chalcopyrite AgGaSe2: calculated and measured properties

C33. Calculations give 70.97 GPa with PBEsol, 60.7 GPa with optB88-vdW, 78.42 GPa with LDA, 62.9 GPa with rev-vdW-DF2, 66.4 GPa with HSE06, 67.1 GPa with PBE0, 65.51 GPa with PET-OMAD-S (machine-learned potential), 67.4 GPa with MS2, 57.37 GPa with PBE, 53.1 GPa with BLYP, 53.9 GPa with RPBE, 68.3 GPa with r2SCAN+rVV10, 53.5 GPa with BEEF-vdW and 66.8 GPa with r2SCAN. Experiment gives 70.7 GPa (inelastic neutron scattering).

C44. Calculations give 25.9 GPa with LDA, 15.99 GPa with PET-OMAD-S (machine-learned potential), 14.94 GPa with PBE, 19.1 GPa with BEEF-vdW, 20.6 GPa with r2SCAN, 25.1 GPa with HSE06, 22.6 GPa with RPBE, 23.38 GPa with PBEsol, 16.6 GPa with rev-vdW-DF2, 13.9 GPa with r2SCAN+rVV10 and r2SCAN, 16.7 GPa with r2SCAN+D3, 20.83 GPa with SOGGA, 25.1 GPa with PBE0 and 13.4 GPa with optB86b-vdW. Measurements give 21.2 GPa (inelastic neutron scattering).

Entropy at 300 K. Calculations give 164 J/(K mol AgGaSe2) with r2SCAN, 162.9 J/(K mol AgGaSe2) with PBEsol and 165 J/(K mol AgGaSe2) with PET-OMAD-S (machine-learned potential). Measurements give 159.6 J/(mol K) (standard entropy, 298 K, EMF).

Density. Calculations give 5.6 g/cm³ with r2SCAN, 5.68 g/cm³ with r2SCAN+D4, 5.81 g/cm³ with HSE06+D3, 5.41 g/cm³ with PBE, 5.77 g/cm³ with HSEsol, 5.69 g/cm³ with r2SCAN+rVV10, 5.54 g/cm³ with HSE06, 5.73 g/cm³ with PBEsol and 5.62 g/cm³ with r2SCANh. Experiment gives 5.84 g/cm³ (chalcopyrite, X-ray) and 5.7 g/cm³ (chalcopyrite, 298 K).

Lattice constant a. Calculations give 6.028 Å with HSE06, 6.014 Å with r2SCAN, 5.961 Å with vdW-DF-cx, 6.012 Å with r2SCANh, 6.062 Å with r2SCAN-L, 5.982 Å with revPBE+D3, 6.026 Å with PBE0, 5.836 Å with LDA, 5.97 Å with MS2, 5.986 Å with r2SCAN+D3, 6.044 Å with optB88-vdW, 5.918 Å with PBEsol, 6.01 Å with r2SCAN0 and 6.047 Å with PBE. In the lab it is 5.985 Å (chalcopyrite, 298 K) and 5.989 Å (powder X-ray diffraction).

Band gap. Calculations give 1.34 eV with HSE06 with spin-orbit coupling, on the r2SCAN structure, 0.82 eV with r2SCAN, 1.69 eV with GW (G₀W₀@HSE06), 0.21 eV with PBE, 0.15 eV with vdW-DF3-opt1, 1.38 eV with HSE06, on the r2SCAN structure, 0.74 eV with rSCAN, 0.13 eV with rev-vdW-DF2, 0.16 eV with LDA, 0.98 eV with GW (G₀W₀@PBEsol), 2.01 eV with PBE0, 1.25 eV with LAK, on the r2SCAN structure, 0.23 eV with PBEsol and 0.35 eV with revPBE+D3(BJ). In the lab it is 1.83 eV, 1.8 eV (chalcopyrite, 298 K, direct) and 1.76 eV (powder, room-temperature reflectance).

Formation energy. Calculations give -0.379 eV/atom with SOGGA, -0.396 eV/atom with LDA, -0.581 eV/atom with HSE06, -0.377 eV/atom with vdW-DF-cx, -0.398 eV/atom with rVV10, -0.542 eV/atom with r2SCAN, -0.471 eV/atom with MACE-MPA-0 (machine-learned potential), -0.395 eV/atom with optB86b-vdW, -0.412 eV/atom with PBEsol, -0.425 eV/atom with GAM, -0.591 eV/atom with PBE0, -0.453 eV/atom with PET-OMat-S (machine-learned potential), -0.454 eV/atom with PBE and -0.464 eV/atom with SevenNet-0 (machine-learned potential). Measurements give -239.4 kJ/mol, or -0.6203 eV/atom (formation enthalpy, 298 K, EMF).

C11. Calculations give 59.6 GPa with RPBE, 74.1 GPa with MS2, 86.88 GPa with LDA, 75.3 GPa with PBE0, 58.7 GPa with BLYP, 63.93 GPa with MACE-MPA-0 (machine-learned potential), 61.8 GPa with revPBE, 74.3 GPa with HSE06, 67.21 GPa with PBE, 76.1 GPa with AM05, 83.1 GPa with HSEsol, 66.2 GPa with rVV10, 76.8 GPa with r2SCAN and 79.2 GPa with PBEsol. Measurements give 80.1 GPa (inelastic neutron scattering).

C13. Calculations give 48.85 GPa with PET-OMAD-S (machine-learned potential), 45.8 GPa with optB88-vdW, 47.4 GPa with PBE0, 46.6 GPa with HSE06, 50.2 GPa with r2SCAN, 51 GPa with SCAN, 49.1 GPa with MS2, 57.48 GPa with LDA, 52.19 GPa with PBEsol, 39.2 GPa with B3LYP, 53.7 GPa with HSEsol, 42.7 GPa with PBE, 44 GPa with rVV10 and 41.5 GPa with PET-OMat-S (machine-learned potential). Experiment gives 52.6 GPa (inelastic neutron scattering).

Melting point. Calculations give 1112 K with r2SCAN. Measurements give 847 °C, or 1120 K, 856 °C, or 1129 K (chalcopyrite) and 1123 K (polycrystal, DTA onset on heating and cooling).